Simulation summary

Crystal & Symmetry & Case & Functional & Result & observed \\
\hline
LaFClI & R3m & - & TPSSh & calculated direct gap E$_g$,dir 3.980 eV & - \\
Rb$_2$NaAuO (rubidium sodium gold oxide) & P4/mmm, no. 123 & - & r2SCANh & calculated direct gap E$_g$,dir 1.621 eV & - \\
CsSrBr$_3$ (cesium strontium bromide) & R3c, no. 161 & (11-20) face, 12.5 Å film & r2SCAN meta-GGA & calculated direct gap E$_g$,dir 4.857 eV & - \\
Y2TeSeF2 & C2/m & +1% biaxial strain in the (010) plane & HSE06 hybrid DFT & calculated direct gap E$_g$,dir 1.589 eV & - \\
Rb$_2$Pd$_3$S$_4$ (rubidium palladium sulfide) & Fddd, no. 70 & - & WC & calculated direct gap E$_g$,dir 1.322 eV & - \\
AgH4MoNO4 & I-4 & - & B1WC & calculated direct gap E$_g$,dir 4.752 eV & - \\
Li$_3$PSe$_4$ & Pmn2$_1$, no. 31 & - & r2SCAN+D3(BJ) & calculated direct gap E$_g$,dir 2.360 eV & - \\
AgZnAlS$_3$ (silver zinc aluminum sulfide) & Cm, no. 8 & on the lattice of AgZnGaS3 & GW (G₀W₀@HSE06) & calculated direct gap E$_g$,dir 2.974 eV & - \\
YAlN$_2$ (yttrium aluminum nitride) & P3m1, no. 156 & +1.5% uniaxial strain along [1-100] & DD-RSH-CAM & calculated direct gap E$_g$,dir 3.748 eV & - \\
C$_6$H$_{10}$N$_2$O$_4$ & Ibam, no. 72 & at 3 GPa & MGGAC & calculated direct gap E$_g$,dir 1.877 eV & - \\
C14H4S12 & P-1 & +2% uniaxial strain along [010] & M06-HF & calculated direct gap E$_g$,dir 7.100 eV & - \\
InCl (indium chloride) & Cmcm, no. 63 & - & GGA-PBEsol & calculated direct gap E$_g$,dir 1.047 eV & - \\
Ga5NP4 & I-4 & - & HSE06 hybrid DFT & calculated direct gap E$_g$,dir 2.349 eV & - \\
Mg$_2$CaNP & P4/mmm, no. 123 & - & HSE06 hybrid DFT & calculated direct gap E$_g$,dir 0.899 eV; optical transition energy (median) 4.832 eV & - \\
Rb$_2$MgCdF$_6$ (rubidium magnesium cadmium fluoride) & Fm-3m, no. 225 & +2% biaxial strain in the (001) plane, other dimensions held & WC & calculated direct gap E$_g$,dir 4.799 eV & - \\
γ-Ta$_2$Ba$_4$O$_9$ & P6$_3$/m, no. 176 & +2.4% uniaxial strain along [1-100], other dimensions held & LC-ωPBE & calculated direct gap E$_g$,dir 10.96 eV & - \\
Cd$_3$PCl$_3$ & Pm, no. 6 & - & HSE06 hybrid DFT & calculated direct gap E$_g$,dir 2.047 eV; G$_{VRH}$ 7.62 GPa; Young's modulus (Voigt–Reuss–Hill average) 20.30 GPa; polycrystalline Poisson's ratio ν (Hill average) 0.332; polycrystalline P-wave velocity 2.919 km/s; isotropic aggregate V$_S$ 1.463 km/s & - \\
C$_{18}$H$_{10}$Cl$_2$O$_2$Te$_2$ & P2$_1$/c, no. 14 & - & rVV10 & calculated direct gap E$_g$,dir 0.897 eV & - \\
Mg$_2$HgZn$_2$Se$_5$ (magnesium mercury zinc selenide) & R3m, no. 160 & - & HSEsol & calculated direct gap E$_g$,dir 1.367 eV & - \\
Al$_3$BNP$_3$ & Cm, no. 8 & -1% biaxial strain in the (010) plane & revM06 & calculated direct gap E$_g$,dir 2.558 eV; optical transition energy (median) 7.389 eV & - \\
C$_2$H$_7$N$_3$O$_2$ & P-1, no. 2 & +2.4% biaxial strain in the (010) plane, other dimensions held & B3LYP & calculated direct gap E$_g$,dir 5.633 eV & - \\
Te2Se & P63mc & started as Cmc21 & rev-vdW-DF2 & calculated direct gap E$_g$,dir 0.402 eV & - \\
Ba$_2$Cu$_2$Cd$_2$S$_5$ (barium copper cadmium sulfide) & C2/m, no. 12 & -1% uniaxial strain along [001] & HSE06 hybrid DFT & calculated direct gap E$_g$,dir 2.191 eV & unstrained Ba2Cu2Cd2S5 (C2/m): band gap = 2.21 eV (UV-vis diffuse reflectance) \\
BeCd3S4 & I-42m & - & GGA-PBEsol & calculated direct gap E$_g$,dir 1.624 eV & - \\
AlNaAsH & P6$_3$mc, no. 186 & - & evGW@r2SCAN & calculated direct gap E$_g$,dir 4.239 eV & - \\
ScCu$_2$YO$_4$ (scandium copper yttrium oxide) & P-3m1, no. 164 & - & DD-RSH-CAM & calculated direct gap E$_g$,dir 4.919 eV & - \\
Ag2ClBr & I-42d & (110) surface, 10.6 Å film & HSE06 hybrid DFT & calculated direct gap E$_g$,dir 2.739 eV & - \\
Na$_2$HCl & P4/mmm, no. 123 & - & GGA-PBEsol & calculated direct gap E$_g$,dir 3.758 eV & - \\
Al$_5$Ga$_2$P$_4$As$_3$ & R3m, no. 160 & - & HSE06 hybrid DFT & calculated direct gap E$_g$,dir 2.592 eV & - \\
Lu2TeSeH2 & P-6m2 & - & HISS & calculated direct gap E$_g$,dir 2.544 eV & - \\
GeAsSe & Pnna, no. 52 & +2.25% uniaxial strain along [010], other dimensions held & HSE06+D3(BJ) & calculated direct gap E$_g$,dir 2.390 eV & - \\
CdBr$_2$ (cadmium bromide) & R-3m, no. 166 & sheet, 2 layers & r2SCAN+D3(BJ) & calculated direct gap E$_g$,dir 3.751 eV & - \\